r2SCAN run on La7Sc intermetallic [Fm-3m] finished: V/N = 35.2 Å3/atom
r2SCAN+rVV10 run on lithium uranium plutonium sulfide (LiUPuS4) [Imma] finished: E_f = -1.80 eV atom⁻¹
r2SCAN run on CoNi2Be3 [P63/mmc] finished: V/N = 9.0 Å3/atom
r2SCAN run on C15 MgCu2 finished: V/N = 14.1 Å3/atom; vs expt.: volume 14.42 Å³/atom (diffraction)
r2SCAN run on hafnium molybdenum nitride (HfMoN) [P4/nmm] finished: bulk modulus B0 = 268 GPa
r2SCAN run on sodium cadmium fluoride (Na2CdF4) [Pbam] finished: electron DOS effective mass = 0.56 m_e, effective density of states at the conduction band edge at 300 K = 1.1e+19 cm^-3, energy of the next conduction band above the lowest one = 1.24 eV, hole effective mass mh* = 6.9 m_e, hole DOS effective mass = 7.0 m_e, Nv at 300 K = 4.6e+20 cm^-3
r2SCAN + spin-orbit coupling run on K2SiO2(NH2)2 [P21/c], mobile holes (h⁺) (remark: The holes are so heavy that they may hop rather than move in bands, which the calculation assumes) finished: Seebeck coefficient α for a doping density of 1e+18/cm³ at 300 K = 789 uV/K, Seebeck coefficient α for a doping density of 1e+19/cm³ at 300 K = 591 uV/K, Seebeck coefficient α for a doping density of 1e+20/cm³ at 300 K = 393 uV/K, Seebeck coefficient α for a doping density of 1e+21/cm³ at 300 K = 195 uV/K
WC run on Cs3Br2I [P-3m1] finished: lowest optical-branch frequency at the BZ center (negative for an imaginary mode) = 34.62 cm^-1
r2SCAN run on FePt2Cu2 intermetallic [C2/m] finished: local magnetic moment on Fe = 3.35 μ_B, local magnetic moment on Pt = 0.26 μ_B, local magnetic moment on Cu = 0.03 μ_B
r2SCAN run on K3Tb2YO6 [C2/m] finished: effective mass of electrons at an angle of 6° to the normal of the ab plane = 0.68 m_e, electron effective mass perpendicular to that direction = 0.69 m_e
r2SCAN run on chromium cobalt silicide (CrCoSi) [Pnma] finished: Vzz(Cr) = -0.44 ×10²¹ V/m², chromium electric field gradient (EFG) asymmetry parameter = 0.28, Cr NQCC (absolute value) = 1.59 MHz, frequency of the uppermost Cr NQR line = 0.805 MHz, Vzz(Co) = -1.75 ×10²¹ V/m², cobalt electric field gradient (EFG) asymmetry parameter = 0.31
r2SCAN run on Zn2Sn2AsP3 [C2] finished: V/N = 23.2 Å3/atom
PBEsol on HSE06 bands run on calcium tin oxide (CaSnO3) [R-3], mobile holes (h⁺) (remark: The power factor isn't converged with the carriers' mesh of wavevectors; At their thermal speed the carriers would travel less than 0.5 nm between collisions, so transport in bands, which the calculation assumes, doesn't hold) finished: total density-of-states effective mass at 300 K = 17 m_e, 300 K effective density of states of the band = 180 ×10¹⁹ per cm³, model-predicted Seebeck coefficient α at a doping level of 1e18 cm⁻³ and T = 300 K = 790 uV/K, PF_max (model, 300 K) = 11 μW/(cm K²), ion-clamped dielectric constant = 3.50, static dielectric constant ε0 = 10.9
r2SCAN+DMFT at 600 K with a fixed double counting run on LiMn2SbN [P4/mmm], double counting: fixed, kelvin: 600 finished: percentage of magnetic-ion-derived states at the poorer edge of the DMFT gap Eg, reported as 0 if Eg is zero or set by a wide band = 0.00 %
r2SCAN+rVV10 run on ZnSnBi2 intermetallic [I-42d], (105) facet finished: specific surface energy = 0.60 J/m^2
r2SCAN run on Y4Ni3Ga intermetallic [Pmm2] finished: interband part of Im ε(ω) at a photon energy of 0.5 eV = 68, interband part of Im ε(ω) at a photon energy of 0.75 eV = 52, interband part of Im ε(ω) at a photon energy of 1 eV = 37, interband part of Im ε(ω) at a photon energy of 1.25 eV = 32, interband part of Im ε(ω) at a photon energy of 1.5 eV = 24, interband part of Im ε(ω) at a photon energy of 2 eV = 17